monoclinic Ti2NbTe4 (space group C2/m, #12), +2.25% biaxial strain parallel to (001) | GGA-PBEsol | density of states N(E) averaged over approximately E_F ± 0.2 eV 0.852 states/eV per atom | spin polarization near the Fermi level 3.66 % | maximum site-projected spin moment 0.367 Bohr magnetons | strain-induced change in total energy 8.755 meV/atom | mean in-plane stress (negative in compression) 2.889 GPa
YScO3 (space group Ibca) | PBE0 | V/N 13.3 Å3/atom
TaNbAuC (space group R3m) | r²SCAN | per-atom electron population of the occupied C(2p) states 3.2 | normalized first moment of the occupied C 2p projected density of states about E_F -4.95 eV
monoclinic InGa3N4 (space group Cm, #8), at a temperature of 300 K | r²SCAN | median mean free path (MFP) of heat-conducting phonons 310 nm | median velocity of the phonons responsible for heat conduction 3.4 km/s | median heat-carrier lifetime 82 ps
double perovskite Sr2InNbO6 (space group P21/c, #14), indium-site vacancy | HSE | (3+/+) charge transition level below the CBM 3.93 eV
PuS2Cl2 (space group C2/m) | r2SCAN+rVV10 | N_V (300 K) 7.1e+20 cm^-3 | splitting between the top valence band and the next same-spin band 0.02 eV
tetragonal Mg5TeSe4 (space group I-4m2, #119), holes | HSE06+SOC | Seebeck coefficient (1e+18 cm⁻³ doping, 900 K) 720 uV/K | Seebeck coefficient (1e+19 cm⁻³ doping, 900 K) 522 uV/K | Seebeck coefficient (1e+20 cm⁻³ doping, 900 K) 322 uV/K | Seebeck coefficient (1e+21 cm⁻³ doping, 900 K) 117 uV/K
orthorhombic ThSiH (space group Cmcm, #63) | r²SCAN | V_zz(Th) 6.60 ×10²¹ V/m² | Th quadrupolar asymmetry parameter η_Q 0.02 | magnitude of C_Q(Th) 496 MHz | highest nuclear quadrupole resonance frequency of thorium 149 MHz | V_zz(Si) -2.90 ×10²¹ V/m² | Si quadrupolar asymmetry parameter η_Q 0.65
monoclinic CuInAl4Se8 (space group C2, #5), at a temperature of 600 K | r²SCAN | cubic force at classical thermal amplitudes (% of harmonic) 26 | Γ_4ph as a percentage of Γ_total for heat-carrying phonons 17 | percent of lattice heat conduction due to interband phonon tunneling 6
triclinic CdC2O2N2H6I2 (space group P-1, #2) | r2SCAN+rVV10 | energy above the hull (EAH) 87 meV/atom | cohesive energy E_c 3.86 eV per atom | D_calc 3.37 g cm⁻³ | heat of formation with spin-orbit effects included -0.596 eV per atom
rhombohedral Li7TaO6 (space group R3, #146), native lithium interstitial, growth conditions giving the lowest defect formation energy | r2SCAN with HSE06 band edges (remark: further charges may be stable) | ΔE_f(q = +1) with the Fermi energy at the VBM -4.29 eV | ΔE_f(q = 0) with the Fermi energy at the VBM 0.39 eV
rhombohedral MgAl2Se2S2 (space group R-3m, #166) | r2SCAN+rVV10 | V/N 22.4 Å3/atom
orthorhombic SmMnSi2 (space group Cmcm, #63) | r²SCAN | shear modulus 70 GPa | Young's modulus E 167 GPa
post-perovskite CaRhO3 | r²SCAN | bulk modulus 175 GPa
orthorhombic AgScTiS4 (space group Imma, #74) | r²SCAN | elastic modulus c44 33.3 GPa | elastic modulus c55 36.7 GPa | elastic modulus c66 17.2 GPa
monoclinic Cu2SiS3 | r²SCAN | elastic modulus c11 152 GPa | elastic modulus c12 60.7 GPa | elastic modulus c13 52.3 GPa | elastic modulus c22 157 GPa | elastic modulus c23 54.0 GPa | elastic modulus c33 157 GPa
monoclinic CaMoN3 (space group C2/m, #12) | r2SCAN shifted to the HSE06 gap | calculated energy difference ΔE (absorption onset minus band gap) 0.01 eV | E_onset (direct absorption, α = 10/μm) 1.85 eV | α_dir(589 nm) 19 per μm | ideal solar cell efficiency for a 0.5 μm thick absorber with direct absorption only 27.4 %
triclinic Er6CoBr10 (space group P-1, #2) | r2SCAN+rVV10 | V/N 29.1 Å3/atom
monoclinic Ca3Hf2ZrAs6 (space group C2/m, #12) | r²SCAN | formation enthalpy -1.37 eV per atom
tetragonal SrPdPtSn2 (space group P4/nmm, #129) | r²SCAN | average QTAIM charge of Sr 1.44 e | average QTAIM charge of Pd -0.99 e | average QTAIM charge of Pt -1.06 e | average QTAIM charge of Sn 0.31 e
RaF4 (space group R-3m) | HSE | calculated minimum direct energy gap 3.00 eV | calculated E_g (with SOC) 2.92 eV | calculated minimum direct band gap with spin-orbit coupling 2.93 eV
LaAg2BiS4 (space group P2/m) | r²SCAN | energy above the hull (EAH) 59 meV/atom | cohesive energy E_c 3.90 eV per atom | D_calc 6.28 g cm⁻³ | heat of formation with spin-orbit effects included -0.884 eV per atom
monoclinic Co(H2SeO3)2Cl2·2H2O (space group P21/c, #14) | HSE | calculated bandgap energy 4.67 eV
monoclinic lutetium pyrosilicate (space group P21/m, #11), neutral oxygen-site vacancy (site 5 of 5), calculated in a cell of 44 atoms | HISS | calculated maximum gap around the Fermi energy 5.368 eV | calculated electronic gap between occupied and empty levels 5.368 eV [lab value: undoped Lu2Si2O7 (C2/m): optical gap = 7.15 eV (10 K, exciton peak in synchrotron VUV luminescence excitation)]